DFT results

Task: estimate the HSEsol result for Na2S2O7 [C2].
Answer: V/N 13.1 Å^3/atom
In the lab, Na2S2O7 (P-1) shows a volume of 12.47 Å³/atom (diffraction).

Q: What does GGA-PBEsol give for PdNi2Al [P4/mmm]?
A: The V/N is 12.1 Å^3/atom.

Q: What does r²SCAN give for MgHg3S4 [R3m]?
A: The V/N is 25.2 Å^3/atom.

Q: What does GGA-PBEsol give for InGa3P2Sb2 [Cmm2] (+1.5% strain applied along the [100] axis)?
A: The V/N is 25.6 Å^3/atom.